Electron affinity
- Cr: 65 kJ/mol
- Bi: 91 kJ/mol
- Ce: 58 kJ/mol
- Xe: no stable anion
- Se: 195 kJ/mol
- V: 51 kJ/mol
- Ar: no stable anion
- Zr: 42 kJ/mol
- He: no stable anion
- Ne: no stable anion